Simulation summary

Crystal, Symmetry, Case, Theory, Remark, Result, measured
monoclinic TiTaSi₄, C2/m, -, PBEsol, -, bulk resistivity at room temperature 17.2 μΩ-cm, -
rucklidgeite (Bi₂PbTe₄), -, p-type conduction, r2SCAN with spin–orbit coupling, "The undoped crystal's own electrons and holes change the coefficient by 10 μV/K or more up to 10¹⁹ per cm³ at 300 K, up to 10²⁰ at 600 K and up to 10²⁰ at 900 K, and the second set's often at heavier doping and lower temperature too. Those values hang on the gap, and on giving electrons and holes the same relaxation time. r2SCAN usually makes a gap too narrow. HSE06 gives these bands a gap of 0.11 eV", peak τ-scaled power factor σS²/τ at 300 K 18 ×10¹⁰ W/(m K² s); peak τ-scaled power factor σS²/τ at 600 K 38 ×10¹⁰ W/(m K² s), -
monoclinic Ca₆S₅, C2/m, -, PET-MAD-S 1.6+D3(BJ) (machine-learned potential), -, "frequency of the lowest Γ-point optical mode (negative values denote imaginary frequencies) 136.5 1/cm; orientation-averaged phonon thermal conductivity at 300 K 10.30 W/(m K); mean phonon thermal conductivity κph at 300 K, excluding phonon-isotope scattering 10.58 W/(m K)", -
InSe, I4/m, (110) surface, r2SCAN+rVV10, -, surface energy per unit area 0.48 J/m^2, -
orthorhombic Fe₄Mn, Fmmm, (102)-oriented surface, r²SCAN, -, work function φ 3.78 eV, -
tetragonal VMn₄O₅, I4/m, start: HSE06, G₀W₀@HSE06, -, "QP energy gap Eg from HSE06-based G0W0 2.15 eV; minimum direct quasiparticle gap within a single spin channel (G_0W_0, HSE06 starting point) 2.38 eV; spin splitting of the conduction band edge (HSE06+G0W0) 0.00 eV; VBM exchange splitting ΔEex (G₀W₀/HSE06) 0.00 eV", -
InAl2N3, P3m1, -2% uniaxial strain along [0001], r2SCAN-L, -, computed lowest direct bandgap 1.491 eV, -
rhombohedral PbZn₆S₆Se, R3m, -, r²SCAN, -, frequency of the lowest Γ-point optical mode (negative values denote imaginary frequencies) -26.17 1/cm, -
monoclinic Ba₆PSe₂I₃, C2/m, -, r2SCAN+rVV10, -, DOS at the Fermi level 0.40 per eV per atom, -
C2H8ZnN2O4Te2, P21/c, at 8 GPa, r²SCAN, doubtful, hole effective mass (harmonic mean over directions) 0.829 m_e, -
orthorhombic Ni₃Sr₂P₃, Immm, -, r²SCAN, -, "bare plasma frequency ωpl 3.07 eV; vF,rms 3.80 ×10⁵ m/s; bulk resistivity × electron mean free path 21.5 ×10⁻¹⁶ Ω m²; lowest Drude plasma frequency 1.96 eV; max. plasma freq. 3.70 eV; resistivity × MFP along the best axis 14.5 ×10⁻¹⁶ Ω m²", -
MoNi4 on Si(111), -, -, r²SCAN, -, energy per unit interface area -0.92 J/m^2, -
KSbO3/NaSbO3 on SrTiO3(001), -, -, a dielectric-dependent hybrid with spin–orbit coupling, -, band offset VBM(KSbO₃) − VBM(NaSbO₃) 0.243 eV; computed bandgap of KSbO₃ 1.44 eV; computed bandgap of NaSbO₃ 3.31 eV, -
cubic NbO(100) on bct In(001), -, -, r2SCAN+rVV10, -, work of separation 2.47 J/m^2; minimum interfacial distance 2.87 Å; contact potential -1.12 eV, -
rhombohedral Au₃LaTe₃, R-3, -, r2SCAN+rVV10, -, Te 5s orbital occupancy per atom 1.8; barycentre of the filled part of the Te 5s band referenced to the Fermi energy -11.93 eV; Te 5p orbital occupancy per atom 4.5; barycentre of the filled part of the Te 5p band referenced to the Fermi energy -3.40 eV, -
Rb6HgSe4, P63mc, "(10-10) surface, ending in Rb over 2 Rb, from the bulk band edges", r2SCAN+rVV10, -, surface ionization potential 2.98 eV, -
orthorhombic Al₃FeHf, Pnma, -, r²SCAN, -, magnetic moment 0.00 Bohr magnetons per atom, -
MgZnTi2O6, R3, at 300 K, r²SCAN, -, 50% quantile of the κL-weighted phonon frequency distribution for a 100 nm grain size 89 1/cm; 90% quantile of the κL-weighted phonon frequency distribution for a 100 nm grain size 313 1/cm, -
monoclinic Tc₂FeO₈, C2/m, -, r2SCAN+rVV10, -, volume 14.2 A^3/atom, -
TiPd2CuAu, P21/m, -, r²SCAN, -, computed band gap including spin-orbit coupling 0.00 eV, -
Na2Ga2Te3, C2/m, -, r2SCAN+rVV10 shifted to the HSE06 gap, -, computed absorption edge offset above Eg 0.22 eV; direct-transition absorption onset at α = 10 × 10⁴ cm⁻¹ 2.59 eV; α_direct at λ = 589 nm 0.97 per μm; maximum theoretical PV efficiency for a 0.5-micrometer-thick absorber (direct absorption only) 19.1 %, -
monoclinic Bi₂Se₃O₁₀(100) on chalcopyrite CaGeN₂(110), -, -, r2SCAN+rVV10 with HSE06 band edges, -, band offset VBM(Bi₂Se₃O₁₀) − VBM(CaGeN₂) -2.12 eV; band offset CBM(Bi₂Se₃O₁₀) − CBM(CaGeN₂) -1.43 eV, -
tetragonal Ca₄Sb₂N, I4/mmm, -, PBEsol, -, volume 25.3 A^3/atom, -
MnCoF6, R-3, -, LDA+U, not the ground state, magnetic moment 0.75 Bohr magnetons per atom, -
Tb2SiO4Se, Pbcm, -, r²SCAN, -, electron effective mass me* along the a direction 1.2 m_e; electron m* (∥ c) 1.4 m_e; electron mass parallel to the b-axis 2.1 m_e, -
Mn2FeMoO6, P1, -, HSE06, -, magnitude of the largest Mn magnetic moment within atomic spheres 4.11 μ_B; magnitude of the largest Fe magnetic moment within atomic spheres 3.93 μ_B; magnitude of the largest Mo magnetic moment within atomic spheres 0.40 μ_B; magnitude of the largest O magnetic moment within atomic spheres 0.14 μ_B, "Mn2FeMoO6 (R3): ordered moment = 3.8 μB (for Mn, 10 K, powder neutron diffraction), ordered moment = 3.4 μB (for Fe, 10 K, powder neutron diffraction), ordered moment = 1.1 μB (for Mo, 10 K, powder neutron diffraction)"
trigonal Nb₃SeBr₇, P3m1, at a temperature of 600 K, r2SCAN+rVV10, -, κL along a in a single 100 nm grain 2.0 W/(m K); lattice thermal conductivity κL of an individual 100 nm crystallite along the b axis 2.0 W/(m K); phonon thermal conductivity in the c direction inside one 100 nm grain 0.41 W/(m K), -
GaS/TiNBr heterobilayer, -, -, r2SCAN+rVV10, -, Eb 11.51 meV Å⁻²; van der Waals gap 3.477 Å; interfacial dipole 0.011 eV, -
monoclinic RuAc₂O₆, P2₁/c, -, r²SCAN, -, Ac 6d orbital occupancy per atom 1.0; Ac 6d-band center vs. VBM (occupied states) -3.13 eV; Ac 5f orbital occupancy per atom 0.4; Ac 5f-band center vs. VBM (occupied states) -2.56 eV; Ru 4d orbital occupancy per atom 5.4; Ru 4d-band center vs. VBM (occupied states) -4.78 eV, -
rhombohedral Fe₃VHf₂, R-3m, -, r²SCAN, -, ρλ product along the least favorable axis 12.0 ×10⁻¹⁶ Ω m²; current spin polarisation P 4 %, -
Ca2HfTiP4, P2/m, -, r²SCAN, -, elastic constant C44 72.2 GPa; elastic constant C55 71.6 GPa; elastic constant C66 58.9 GPa; elastic constant C15 -22.4 GPa; elastic constant C25 22.9 GPa; elastic constant C35 0.1 GPa, -
β-magnesium silicide, -, "Pb_Mg center, 1 of 16 replaced", PET-OMat-S (machine-learned potential), -, substitutional energy 1.35 eV, -